DFT results

Br₆Li₂NaNp (R3, rhombohedral) by r²SCAN+U => nearest-neighbour bond length d(Li–Br) 2.68 Å, nearest-neighbour bond length d(Np–Br) 2.91 Å, nearest-neighbour bond length d(Na–Br) 2.92 Å
Mo₂Ta₃ (I4/mmm, tetragonal) by DFT (r2SCAN) => Bader partial charge averaged over Ta sites 0.39 e, Bader partial charge averaged over Mo sites -0.59 e
MgNi₂Sc (P4/mmm, tetragonal) by DFT (r2SCAN) => reflectance at 450 nm 41 %, reflectance at 550 nm 41 %, reflectance at 633 nm 54 %, reflectance at 650 nm 56 %
HoNi₂Si₂ (I4/mmm, tetragonal) by DFT (r2SCAN) => ρ_a(300 K) 21 μΩ-cm, c-axis resistivity at 300 K 12 μΩ-cm
Dy2CoGe2 (C2/m), (001) surface, ending in Dy over Ge by DFT (r2SCAN) => direction-averaged surface stress (tensile positive) 2.1 N/m
BBaF₆In (P1, triclinic) by hybrid DFT (HSE06) => calculated lowest direct bandgap 5.07 eV, calculated band gap in the presence of spin-orbit coupling 4.49 eV
Bi₂MnO₆Sc (C2/c, monoclinic) by hybrid DFT (HSE06) => largest sphere-integrated Mn moment magnitude 3.33 μ_B
gallium arsenide by DFT (r2SCAN) (remark: signs depend on the cell's orientation) => bare electronic contribution to r41 -3.32 pm/V
Ge₀.₂₂Sb₀.₃₆S₀.₄₂ glass by r²SCAN+rVV10 (remark: a learned potential made the glass) => harmonic c_V at 100 K 0.217 J g⁻¹ K⁻¹, harmonic c_V at 150 K 0.266 J g⁻¹ K⁻¹, harmonic c_V at 200 K 0.292 J g⁻¹ K⁻¹, harmonic c_V at 250 K 0.307 J g⁻¹ K⁻¹, harmonic c_V at 300 K 0.316 J g⁻¹ K⁻¹, harmonic c_V at 400 K 0.326 J g⁻¹ K⁻¹
CsRb2Na3I6 (C2/m) by r²SCAN+rVV10 => mean atomic volume 41.2 A^3/atom
F₇GeY (P2₁/c, monoclinic), evaluated at temperature T = 300 K by DFT (r2SCAN) => upper cut-off frequency enclosing 50% of the integrated spectral thermal conductivity κ(ω) 53 1/cm, upper cut-off frequency enclosing 90% of the integrated spectral thermal conductivity κ(ω) 138 1/cm
Mg₄N₄Ti(2̄21) surface (P1̄, triclinic), terminated by Mg4N4Ti over Mg4N4Ti, from the bulk band edges by hybrid DFT (HSE06) => surface electron affinity χ 1.84 eV
LaₓY₁₋ₓVO₃ (x = 0.375) (P2₁/c, monoclinic), disordered solid solution by r²SCAN+U => alloy mixing energy E_mix 17.8 meV atom⁻¹, solid-solution interaction parameter W 0.380 eV per shared site, net spin magnetic moment per atom 0.40 μ_B/atom, density 5.89 g/cc, departure of the cell volume from Vegard's law (positive if larger) 0.4 %
Mn₂Pt₉Ru (P4/mmm, tetragonal) by DFT (r2SCAN) => DOS(E_F) (with SOC) 0.71 per eV per atom, cohesive energy per atom with spin-orbit coupling (SOC) 5.22 eV per atom
FeLa₂LiO₆ (R3̄, rhombohedral), [0001] axis strained uniaxially by -1.5% by hybrid DFT (HSE06) (remark: not the ground state) => calculated bandgap 2.57 eV
Co₃O₇Ra₂Y (P2/m, monoclinic) by r²SCAN+U => N(E_F) 0.067 per eV per atom
Al₃BiGaInSb₄(112̄0) surface (R3m, rhombohedral) by r²SCAN+rVV10 => surface IP 4.84 eV
P6₃/mmc InGaO₃(101̄0)/R3m ZrCl₂(0001) interface by r²SCAN+rVV10 => interfacial work of separation 0.31 J/m2, shortest distance across the interface 2.96 Å, interfacial dipole energy 0.55 eV
Bi₃CaMg₃ (R3̄, rhombohedral) by r²SCAN+rVV10 => unscreened plasma frequency 2.41 eV, v_F,rms 3.69 ×10⁵ m/s, figure of merit ρ_0λ 34.0 ×10⁻¹⁶ Ω m², min. plasma freq. 2.23 eV, maximum Drude plasma frequency 2.73 eV, resistivity scaling figure of merit ρλ for the best axis 28.2 ×10⁻¹⁶ Ω m²
Au₂LaSr (P4/mmm, tetragonal) by DFT (r2SCAN) => mean atomic volume 26.9 A^3/atom
Na2CaGe (Pmmn) by DFT (r2SCAN) => b-axis hole effective mass 0.63 m_0, hole effective mass along the c axis 0.68 m_0, hole effective mass along [100] 1.3 m_0
BiCaMg₂P (P3m1, trigonal) by DFT-PBEsol => softest optical mode frequency at q = 0 (negative if unstable) 101.8 1/cm
MgCrPd6 (P4/mmm) by DFT (r2SCAN) => logarithmic volume derivative of the magnetic moment 0.58, bulk modulus B 155 GPa
Mg2PoS (I-42d) by r²SCAN+rVV10 => n-type DOS effective mass 0.18 m_0, N_C (300 K) 1.8e+18 cm^-3, energy separation between the two lowest conduction bands 0.55 eV, m_h 3.6 m_0, hole density-of-states effective mass 11 m_0, effective density of states in the valence band at 300 K 8.9e+20 cm^-3
F₁₁Np₂Th (Ibam, orthorhombic) by r²SCAN+U => magnetic moment at the Np site 3.00 μ_B
aluminum tantalate (I4₁md, tetragonal), missing tantalum atom (V_Ta), growth conditions giving the lowest defect formation energy by r²SCAN with HSE06 band edges (remark: further charges may be stable) => defect formation enthalpy with the Fermi energy at midgap 6.10 eV
Ti2PdNi3Al2 (P3m1) by rMS-RPBEl => calculated bandgap 0.00 eV
ZnₓMg₁₋ₓV₂O₄ (x = 0.875) (I4₁/a, tetragonal), disordered solid solution by hybrid DFT (HSE06) => calculated bandgap 2.78 eV
Fm3̄m Pt(100)/Pnma Nb₂C(201) interface by r²SCAN+rVV10 => interfacial work of separation 5.43 J/m2, shortest distance across the interface 2.06 Å, work function difference (Pt minus Nb₂C) 2.03 eV
ordered Hf₀.₂₅Ti₀.₇₅O₂(211̄) surface (P2/c, monoclinic) by r²SCAN+rVV10 => γ_surf 1.45 J/m2
CuPrS₂ (P2₁/c, monoclinic) by DFT (r2SCAN) => mean atomic volume 20.3 A^3/atom [observed: volume = 20.10 Å³/atom (diffraction)]
Ba₃Hf₂O₉V (C2/m, monoclinic) by r²SCAN+U (remark: without LO-TO splitting) => highest optical phonon frequency at Γ 797 1/cm